Computed values

PBEsol+DMFT at 600 K with a fixed double counting run on GdFeB₄ (gadolinium iron boride) (space group Pbam) finished: relative DMFT spectral weight of the magnetic ions at the poorer gap edge (taken as 0 for no gap or a gap set by a wide band) = 0.00 %, electronic heat capacity coefficient by DMFT = 10.26 mJ/(mol K²)
DFT (r2SCAN) run on BaWO₄ (barium tungsten oxide) (space group I4₁/amd) finished: phonon entropy at 50 K = 24.0 J/(mol K), phonon entropy at 100 K = 61.8 J/(mol K), phonon entropy at 200 K = 121.8 J/(mol K), phonon entropy at 298 K = 165.0 J/(mol K), phonon entropy at 600 K = 254.4 J/(mol K), phonon entropy at 1000 K = 326.4 J/(mol K); vs lab value: BaWO4 (I41/a): standard entropy = 154.1 J/(mol K) (298 K)
PBEsol+DMFT at 600 K with a fixed double counting run on LiTi₂Te₄ (lithium titanium telluride) (space group R3̄m), double counting: fixed, bands: pbesol, kelvin: 600 finished: relative DMFT spectral weight of the magnetic ions at the poorer gap edge (taken as 0 for no gap or a gap set by a wide band) = 0.00 %, electronic heat capacity coefficient by DMFT = 27.3 mJ/(mol K²)
DFT (r2SCAN) run on Sc-Mg-Zr compound Sc₃Mg₂Zr₃ (space group Immm) finished: energy above the hull (EAH) = 47 meV atom⁻¹, E_coh per atom = 4.06 eV per atom, DOS at the Fermi level = 0.60 per eV per atom, band-structure Sommerfeld coefficient γ_band = 11.28 mJ/(mol K²), ρ = 4.04 g/cm3
DFT (r2SCAN) run on Cu-Zn-Al compound Cu₈ZnAl₄ (space group Pmm2) finished: energy above the hull (EAH) = 97 meV atom⁻¹, E_coh per atom = 3.74 eV per atom, DOS at the Fermi level = 0.23 per eV per atom, band-structure Sommerfeld coefficient γ_band = 7.0 mJ/(mol K²), ρ = 6.72 g/cm3
DFT (r2SCAN) run on MgPtO3 (space group R3c) finished: phonon entropy at 50 K = 3.0 J/(mol K), phonon entropy at 100 K = 14.5 J/(mol K), phonon entropy at 200 K = 46.0 J/(mol K), phonon entropy at 298 K = 77.5 J/(mol K), phonon entropy at 600 K = 150.0 J/(mol K), phonon entropy at 1000 K = 210.0 J/(mol K)
DFT (r2SCAN) run on Mo-Pd compound MoPd₃ (space group I4/mmm) finished: energy above the hull (EAH) = 55 meV atom⁻¹, E_coh per atom = 4.51 eV per atom, DOS at the Fermi level = 0.67 per eV per atom, band-structure Sommerfeld coefficient γ_band = 6.28 mJ/(mol K²), ρ = 11.64 g/cm3
DFT (r2SCAN) run on Cs₂Pa₃OsO₁₂ (cesium protactinium osmium oxide) (space group R3̄m) finished: energy above the hull (EAH) = 50 meV atom⁻¹, E_coh per atom = 6.32 eV per atom, DOS at the Fermi level = 0.14 per eV per atom, band-structure Sommerfeld coefficient γ_band = 5.8 mJ/(mol K²), ρ = 6.41 g/cm3, formation enthalpy with spin-orbit coupling = -2.857 eV per atom
r2SCAN, quasi-harmonic to first order, at constant pressure, with the electrons' part, if any run on Mg-Cu compound MgCu₃ (space group P6₃/mmc) finished: heat capacity at constant pressure at 300 K (r2SCAN) = 97.2 J/(mol K)
DFT (r2SCAN) run on LaNiIrGe₂ (lanthanum nickel iridium germanide) (space group P4/nmm) finished: energy above the hull (EAH) = 0.0 meV atom⁻¹, E_coh per atom = 5.51 eV per atom, DOS at the Fermi level = 0.36 per eV per atom, band-structure Sommerfeld coefficient γ_band = 4.30 mJ/(mol K²), ρ = 10.06 g/cm3, formation enthalpy with spin-orbit coupling = -0.813 eV per atom
r2SCAN+U run on B₄CeClH₂O₈ (space group Cc) finished: constant-volume heat capacity at 50 K = 30 J/(mol K), constant-volume heat capacity at 100 K = 82 J/(mol K), constant-volume heat capacity at 200 K = 157 J/(mol K), constant-volume heat capacity at 298 K = 214 J/(mol K), constant-volume heat capacity at 600 K = 310 J/(mol K), constant-volume heat capacity at 1000 K = 354 J/(mol K)
DFT (r2SCAN) run on Be₂N₃P (space group Cmc2₁) finished: phonon entropy at 50 K = 0.0 J/(mol K), phonon entropy at 100 K = 2.4 J/(mol K), phonon entropy at 200 K = 17.4 J/(mol K), phonon entropy at 298 K = 40.2 J/(mol K), phonon entropy at 600 K = 109.2 J/(mol K), phonon entropy at 1000 K = 175.8 J/(mol K)
DFT (r2SCAN) run on perovskite terbium scandate (TbScO3) finished: phonon entropy at 50 K = 7.5 J/(mol K), phonon entropy at 100 K = 25.5 J/(mol K), phonon entropy at 200 K = 66.0 J/(mol K), phonon entropy at 298 K = 101.5 J/(mol K), phonon entropy at 600 K = 178.0 J/(mol K), phonon entropy at 1000 K = 239.5 J/(mol K)
DFT (r2SCAN) run on Sc-Co-Ni compound Sc₂Co₂Ni₁₅ (space group R3̄m) finished: energy above the hull (EAH) = 46 meV atom⁻¹, E_coh per atom = 4.73 eV per atom, DOS at the Fermi level = 0.96 per eV per atom, band-structure Sommerfeld coefficient γ_band = 42.9 mJ/(mol K²), ρ = 8.05 g/cm3
DFT (r2SCAN) run on Ba3Ag2Ge2 (space group C2/m) finished: energy above the hull (EAH) = 56 meV atom⁻¹, E_coh per atom = 3.28 eV per atom, DOS at the Fermi level = 0.66 per eV per atom, band-structure Sommerfeld coefficient γ_band = 10.78 mJ/(mol K²), ρ = 5.72 g/cm3
DFT (r2SCAN) run on ZrNbCu₂Ge₄ (zirconium niobium copper germanide) (space group P4mm) finished: energy above the hull (EAH) = 0.0 meV atom⁻¹, E_coh per atom = 4.83 eV per atom, DOS at the Fermi level = 0.18 per eV per atom, band-structure Sommerfeld coefficient γ_band = 3.44 mJ/(mol K²), ρ = 7.91 g/cm3
DFT (r2SCAN) run on ilmenite-type magnesium metagermanate (MgGeO3) (space group R3̄) finished: mean coefficient of linear thermal expansion at T = 300 K = 6.843 ppm/K, CTE perpendicular to c at 300 K = 6.085 ppm/K, linear thermal expansivity along c at 300 K = 8.359 ppm/K, Grüneisen constant γ at 300 K = 1.296, molar heat capacity at constant pressure and 300 K = 88.05 J/(mol K), entropy at 298.15 K = 67.40 J/(mol K); vs lab value: linear thermal expansion coefficient = 7.77 10⁻⁶/K (333 K, X-ray powder diffraction), linear thermal expansion coefficient = 6.84 10⁻⁶/K (in the basal plane, 315 K, X-ray powder diffraction); MgGeO3 (phase not stated): standard entropy = 70.5 J/(mol K) (298 K)
DFT (r2SCAN) run on Co₃Al₃Si (cobalt aluminum silicide) (space group R3̄m) finished: phonon entropy at 50 K = 4.9 J/(mol K), phonon entropy at 100 K = 32.9 J/(mol K), phonon entropy at 200 K = 102.2 J/(mol K), phonon entropy at 298 K = 158.2 J/(mol K), phonon entropy at 600 K = 271.6 J/(mol K), phonon entropy at 1000 K = 358.4 J/(mol K)
DFT (r2SCAN) run on Rh₉Sb₃Si₂Y₃ (space group P6̄2m) finished: energy above the hull (EAH) = 8 meV atom⁻¹, E_coh per atom = 5.50 eV per atom, DOS at the Fermi level = 0.43 per eV per atom, band-structure Sommerfeld coefficient γ_band = 17.3 mJ/(mol K²), ρ = 9.28 g/cm3, formation enthalpy with spin-orbit coupling = -0.888 eV per atom
PBEsol+DMFT run on Li-Ni compound LiNi (space group R3̄m), keeping the MgNi lattice finished: electronic specific heat coefficient Cel/T = 22.92 mJ/(mol K²)
r2SCAN+rVV10 run on Hf₀.₅₉La₀.₃₂Sr₀.₀₉O₁.₀₆₅N₀.₄₅₇ glass (remark: a learned potential made the glass) finished: vibrational entropy at 300 K = 2.83 k_B per atom, E_ZPE = 59.5 meV atom⁻¹
DFT (r2SCAN) run on LiRhH3 (space group Pm-3m) finished: energy above the hull (EAH) = 0.0 meV atom⁻¹, E_coh per atom = 3.17 eV per atom, DOS at the Fermi level = 0.12 per eV per atom, band-structure Sommerfeld coefficient γ_band = 1.45 mJ/(mol K²), ρ = 4.77 g/cm3
a learned potential, harmonic, on a structure that the potential relaxed and DFT didn't run on ordered K₀.₇₅Na₀.₂₅GaO₂ (space group Pca2₁) finished: edge ratio ν_high/ν_low of the lowest-lying vibrational band gap predicted by an ML potential (1 for a gapless spectrum) = 1.06, MLIP zero-point energy E_ZPE = 60.1 meV atom⁻¹, S_vib (298 K, MLIP) = 92.8 J/(mol K)
DFT (r2SCAN) run on V2MnAl (space group Immm) finished: energy above the hull (EAH) = 53 meV atom⁻¹, E_coh per atom = 4.31 eV per atom, DOS at the Fermi level = 0.85 per eV per atom, band-structure Sommerfeld coefficient γ_band = 8.00 mJ/(mol K²), ρ = 5.59 g/cm3